Laboratory data

Task: give the experimental result for MnO (R-3m, hexagonal axes, Z = 3, 2 K, neutron powder diffraction).
Answer: unit cell volume 65.23 Å³, or 10.87 Å³ per atom

Task: give the experimental result for NiTe2 (CdI2 type (C6), P-3m1, 3 atoms per cell).
Answer: unit cell volume 68.26 Å³, or 22.75 Å³ per atom

Q: What unit cell volume has been measured for IrO2 (C4 (rutile) type, P42/mnm, Z = 2)?
A: 63.79 Å³, or 10.63 Å³ per atom.

Task: give the experimental result for AgSbO3 (Fd-3m, 80 atoms per cell, 298 K, diffraction).
Answer: unit cell volume 1075 Å³, or 13.44 Å³ per atom

Task: give the experimental result for La3SbO3 (C2/m, Z = 4, 293 K, diffraction).
Answer: unit cell volume 616.7 Å³, or 22.02 Å³ per atom

Q: What unit cell volume has been measured for NaAlO2 (α-NaFeO2 type, R-3m, hexagonal axes, 12 atoms per cell, high-pressure form, synthesised at 110 kbar and 900 C)?
A: 113.1 Å³, or 9.43 Å³ per atom.

Task: give the experimental result for K2LiInMo3O12 (P21, 38 atoms per cell, 296 K, diffraction).
Answer: unit cell volume 625 Å³, or 16.45 Å³ per atom

Q: What unit cell volume has been measured for YbIr2Si2 (ThCr2Si2-type (I-type, body-centred tetragonal), I4/mmm, Z = 2, powder X-ray diffraction)?
A: 160 Å³, or 16.00 Å³ per atom.